Calculated properties

formula & space group & case & observed & theory & result \\
\hline
D022 NbPd$_{3}$ & - & - & - & GGA-PBEsol & S_298.15 135.92 J/(mol K) \\
wurtzite zinc monosulfide (ZnS) & P6$_{3}$mc, no. 186 & starting from the wurtzite structure & linear thermal expansion coefficient 6.2 10⁻⁶/K (wurtzite 2H, 298 K, average coefficient); ZnS (phase not stated): Grüneisen parameter 0.75 (high-temperature value, thermal expansion); ZnS (sphalerite, F-43m): heat capacity 11 cal/(mol K) (298 K) & GGA-PBEsol & lowest q = 0 optical phonon frequency ν$_{opt}$ (minus sign if imaginary) 69.06 cm^-1; mean coefficient of linear thermal expansion at T = 300 K 6.473 ×10⁻⁶ K⁻¹; linear thermal expansion coefficient perpendicular to the c axis at 300 K 6.801 ×10⁻⁶ K⁻¹; linear thermal expansivity along c at 300 K 5.818 ×10⁻⁶ K⁻¹; mode-averaged Grüneisen parameter at T = 300 K 0.787; heat capacity at 300 K under constant pressure 45.20 J/(mol K) \\
NaAlSi & P4/nmm, no. 129 & pressurized to 2 GPa & - & GGA-PBEsol & lowest q = 0 optical phonon frequency ν$_{opt}$ (minus sign if imaginary) 117.0 cm^-1; mean coefficient of linear thermal expansion at T = 300 K 15.98 ×10⁻⁶ K⁻¹; linear thermal expansion coefficient perpendicular to the c axis at 300 K 14.41 ×10⁻⁶ K⁻¹; linear thermal expansivity along c at 300 K 19.10 ×10⁻⁶ K⁻¹; mode-averaged Grüneisen parameter at T = 300 K 1.294; heat capacity at 300 K under constant pressure 68.88 J/(mol K) \\
BaPt$_{4}$Sb$_{12}$ & Im$\bar{3}$, no. 204 & - & - & a learned potential, quasi-harmonic to first order, at constant pressure, on a structure that the potential relaxed and DFT didn't & molar heat capacity C$_{p}$ at 300 K using a machine-learning force field 416 J/(mol K) \\
Ni2CoSe4 & Fd-3m & double counting: fixed, kelvin: 600 & - & PBEsol+DMFT at 600 K with a fixed double counting & magnetic-ion character at the poorer band edge in DMFT, set to 0 if gapless or if a wide band determines the gap 0.0 %; electronic heat capacity coefficient by DMFT 14.0 mJ/(mol K²) \\
B2 WMo & - & - & - & GGA-PBEsol & mean coefficient of linear thermal expansion at T = 300 K 4.732 ×10⁻⁶ K⁻¹; mode-averaged Grüneisen parameter at T = 300 K 1.702; heat capacity at 300 K under constant pressure 47.72 J/(mol K); S_298.15 61.36 J/(mol K) \\
Li$_{2}$SiN$_{2}$ & I$\bar{4}$2d, no. 122 & - & - & a learned potential, harmonic, at constant volume, on a structure that the potential relaxed and DFT didn't & harmonic heat capacity at 298 K by a learned potential 77.5 J/(mol K) \\
LuPdAs & P6$_{3}$mc, no. 186 & - & - & a learned potential, quasi-harmonic to first order, at constant pressure, on a structure that the potential relaxed and DFT didn't & molar heat capacity C$_{p}$ at 300 K using a machine-learning force field 74.4 J/(mol K) \\
NiCoMn$_{2}$O$_{6}$ & R3, no. 146 & - & - & PBEsol, harmonic & ω$_{upper}$/ω$_{lower}$ for the first phonon band gap (PBEsol, 1 if none) 1.02; PBEsol zero-point energy 71.4 meV per atom; PBEsol vibrational entropy S$_{vib}$ at 298 K 159 J/(mol K); isochoric heat capacity at T = 298 K from harmonic lattice dynamics (DFT-PBEsol) 186 J/(mol K) \\
zinc-blende aluminum monophosphide (AlP) & - & - & linear thermal expansion coefficient 4.5 10⁻⁶/K (zinc blende), heat capacity 42.14 J/(mol K) (300 K, handbook value), standard entropy 11.3 cal/(mol K) (298 K) & PET-OMAD-S (machine-learned potential) & mean coefficient of linear thermal expansion at T = 300 K 2.835 ×10⁻⁶ K⁻¹; mode-averaged Grüneisen parameter at T = 300 K 0.420; heat capacity at 300 K under constant pressure 41.46 J/(mol K); S_298.15 42.98 J/(mol K) \\
Sr$_{2}$AuAs & Fm$\bar{3}$m, no. 225 & element: Sr & - & a learned potential, harmonic, at constant volume, on a structure that the potential relaxed and DFT didn't & harmonic heat capacity at 298 K by a learned potential 97.6 J/(mol K) \\
Al$_{2}$SbP & R$\bar{3}$m, no. 166 & - & - & PET-OMAD-S (machine-learned potential) & lowest q = 0 optical phonon frequency ν$_{opt}$ (minus sign if imaginary) 108.3 cm^-1; mean coefficient of linear thermal expansion at T = 300 K 20.63 ×10⁻⁶ K⁻¹; linear thermal expansion coefficient perpendicular to the c axis at 300 K -7.363 ×10⁻⁶ K⁻¹; linear thermal expansivity along c at 300 K 76.63 ×10⁻⁶ K⁻¹; mode-averaged Grüneisen parameter at T = 300 K 2.452; heat capacity at 300 K under constant pressure 97.08 J/(mol K) \\
LaTc2BeSi2 & P4/mmm & - & - & a learned potential, quasi-harmonic to first order, at constant pressure, on a structure that the potential relaxed and DFT didn't & molar heat capacity C$_{p}$ at 300 K using a machine-learning force field 127.8 J/(mol K) \\
V8O & P42/mnm & - & - & a learned potential, quasi-harmonic to first order, at constant pressure, on a structure that the potential relaxed and DFT didn't & molar heat capacity C$_{p}$ at 300 K using a machine-learning force field 197.1 J/(mol K) \\
KBa$_{3}$Ge$_{4}$ & Pmm2, no. 25 & - & - & a learned potential, harmonic, on a structure that the potential relaxed and DFT didn't & MLIP ratio of the top to the bottom of the first phonon gap (1 if gapless) 1.16; zero-point energy from a machine-learned potential 19.9 meV per atom; vibrational contribution to the entropy at T = 298 K (ML potential) 350.4 J/(mol K) \\
ZnSe (zinc monoselenide) & Cmc2$_{1}$, no. 36 & - & ZnSe (F-43m): Grüneisen parameter 0.75 (high-temperature value, thermal expansion), standard entropy 16.8 cal/(mol K) (298 K); ZnSe (sphalerite, F-43m): linear thermal expansion coefficient 7.8 10⁻⁶/K, heat capacity 49 J/(mol K) & GGA-PBEsol & mean coefficient of linear thermal expansion at T = 300 K 6.786 ×10⁻⁶ K⁻¹; mode-averaged Grüneisen parameter at T = 300 K 0.755; heat capacity at 300 K under constant pressure 47.52 J/(mol K); S_298.15 72.94 J/(mol K) \\
NiRuAl2 & Fm-3m & - & - & PET-OMAD-S (machine-learned potential) & mean coefficient of linear thermal expansion at T = 300 K 9.636 ×10⁻⁶ K⁻¹; mode-averaged Grüneisen parameter at T = 300 K 1.802; heat capacity at 300 K under constant pressure 89.28 J/(mol K); S_298.15 95.12 J/(mol K) \\
NaCdBi & F-43m & - & - & PET-OMAD, quasi-harmonic to first order, at constant pressure (on a structure that the potential relaxed and DFT didn't) & molar heat capacity C$_{p}$ at 300 K using a machine-learning force field 75.9 J/(mol K) \\
WAl5 & P6322 & - & - & PET-OMAD-S (machine-learned potential) & S_298.15 143.40 J/(mol K) \\
InF$_{3}$ (indium trifluoride) & R$\bar{3}$c, no. 167 & - & heat capacity 92 J/(mol K) (298 K) & GGA-PBEsol & lowest q = 0 optical phonon frequency ν$_{opt}$ (minus sign if imaginary) 109.9 cm^-1; mean coefficient of linear thermal expansion at T = 300 K 26.63 ×10⁻⁶ K⁻¹; linear thermal expansion coefficient perpendicular to the c axis at 300 K 43.96 ×10⁻⁶ K⁻¹; linear thermal expansivity along c at 300 K -8.040 ×10⁻⁶ K⁻¹; mode-averaged Grüneisen parameter at T = 300 K 0.470; heat capacity at 300 K under constant pressure 86.68 J/(mol K) \\
YNi2 & Fd-3m & - & - & GGA-PBEsol & lowest q = 0 optical phonon frequency ν$_{opt}$ (minus sign if imaginary) 131.4 cm^-1; mean coefficient of linear thermal expansion at T = 300 K 12.06 ×10⁻⁶ K⁻¹; mode-averaged Grüneisen parameter at T = 300 K 1.767; heat capacity at 300 K under constant pressure 73.44 J/(mol K); S_298.15 100.44 J/(mol K) \\
CsLiThTe$_{3}$ & Cmcm, no. 63 & element: Cs & - & PBEsol, harmonic & ω$_{upper}$/ω$_{lower}$ for the first phonon band gap (PBEsol, 1 if none) 1.73; PBEsol zero-point energy 22.1 meV per atom; PBEsol vibrational entropy S$_{vib}$ at 298 K 276.6 J/(mol K); PBEsol cesium phonon band center 50 cm^-1; Cs-sublattice mean force constant with the PBEsol functional 21 N/m; single-axis r.m.s. vibration amplitude of cesium at 0 K calculated with the PBEsol functional 0.0528 Å \\
Ca$_{2}$MgNi$_{3}$N$_{3}$ & P$\bar{6}$2m, no. 189 & - & - & r2SCAN, quasi-harmonic to first order, at constant pressure, with the electrons' part, if any & constant-pressure heat capacity C$_{p}$ at 300 K computed with the r2SCAN functional 181.8 J/(mol K) \\
K$_{2}$LiCuF$_{6}$ & Fm$\bar{3}$m, no. 225 & - & - & a learned potential, quasi-harmonic to first order, at constant pressure, on a structure that the potential relaxed and DFT didn't & molar heat capacity C$_{p}$ at 300 K using a machine-learning force field 226 J/(mol K) \\